Computed values

Compound  Symmetry  Case  observed  Functional  Result
GeSeS  P21/c, #14  Se self-interstitial (Se_i), in the growth regime where the defect forms most readily  -  r²SCAN+rVV10 with HSE06 band edges  formation energy with Fermi level in mid gap 0.85 eV
FeCo3Ni3  R3m, #160  -  -  SevenNet-0 (machine-learned potential)  elastic constant C44 44.61 GPa; Poisson's ratio (Hill average) 0.151; longitudinal speed of sound in a polycrystal 4.046 km/s; transverse speed of sound in a polycrystal 2.594 km/s; elastic Debye temperature 386.9 K
KCuSe  Cmcm, #63  -  -  r²SCAN  density 3.636 g/cm³; mean distance to the nearest neighbour 2.622 Å; lattice constant a 6.614 Å; lattice constant b 8.142 Å; lattice constant c 6.162 Å; mean distance from the Cu site to its 2 nearest neighbours 2.260 Å
NaBiCo2F8  Cmmm, #65  -  -  r²SCAN+U shifted to the HSE06 gap  refractive index at 589 nm (along a) 1.61; refractive index at 589 nm (along b) 1.59; refractive index at 589 nm (along c) 1.62
Ba2GaRuO6  Fm-3m  -  -  r²SCAN  largest spin moment within a sphere 1.52 μB
CaZn3(CO3)4  R32, #155  CB electrons  -  r²SCAN + SOC  highest power factor over relaxation time (300 K) 8.8 ×10¹⁰ W/(m K² s); highest power factor over relaxation time (600 K) 22 ×10¹⁰ W/(m K² s); highest power factor over relaxation time (900 K) 33 ×10¹⁰ W/(m K² s)
Sc2Pd2Ga3  C2/m, #12  -  -  r²SCAN  permittivity at 633 nm (ε1) -5.2; permittivity at 633 nm (ε2) 15
YGaTeO6  P-31c, #163  -  -  r²SCAN  calculated band gap 4.2 eV
La3YO6  Ia-3, #206  -  -  r²SCAN  electron Frohlich coupling 2.25; electron polaron binding 153 meV; electron polaron mass 1.0 m_e; hole Frohlich coupling 3.46; hole polaron binding 240 meV; hole polaron mass 3.3 m_e
Rh3BSb  P-1  -  -  r²SCAN  unscreened plasma energy of free electrons 2.90 eV; least unscreened plasma energy over polarisations 2.05 eV; lowest plasmon 20.97 eV; sunlight absorbed by an opaque piece 44 %; daylight through a 10 nm film 24 %; width of hyperbolic range 0.00 eV
α-As2Se3  -  F dopant on a Se site (F_Se), Wyckoff position 4e at (0.13, 0.62, 0.6)  -  HSE  transition level above valence band (+1/0) 1.06 eV; transition level below conduction band (+1/0) 1.01 eV; transition level above valence band (0/-1) 1.38 eV; transition level below conduction band (0/-1) 0.69 eV
Ti2Nb2C3  C2/m, #12  -  -  r²SCAN  elastic constant (C44) 139 GPa; elastic constant (C55) 126 GPa; elastic constant (C66) 123 GPa; elastic constant (C15) 33.8 GPa; elastic constant (C25) -2.3 GPa; elastic constant (C35) 41.6 GPa
Y2Zr2O7 pyrochlore  -  -  -  SevenNet-l3i5 (machine-learned potential)  volume 14 Å³ per atom
spinel Y2CdS4  Fd-3m  at 300 K  -  r²SCAN+rVV10  frequency below which heat is carried (50%) 31 cm-1; frequency below which heat is carried (90%) 112 cm-1
TiVMoCo  P4mm, #99  -  -  r²SCAN  magnetic moment 0.0 μB per atom
Fe3S4  C2/m, #12  -  Fe3S4 (Fd-3m): ordered moment = 3.25 μB (for Fe, 10 K, neutron powder diffraction)  r²SCAN+rVV10  density of states within about 0.2 eV of the Fermi level 0.455 states/eV per atom; spin polarisation near the Fermi level -13.82 %; largest spin moment on one atom 1.131 μB